First-principles data

formula; space group; lab value; functional; result
Ba-Bi compound Ba₄Bi₃; I-43d, cubic; volume = 41.94 Å³/atom (diffraction); r2SCAN+rVV10; V/N 42.5 Å^3/atom
CaPdUSe3; P21/m; -; DFT (r2SCAN); "magnitude of the U spin magnetic moment with spin-orbit coupling 2.08 μB; total spin magnetic moment with spin-orbit coupling 2.20 μB per formula unit"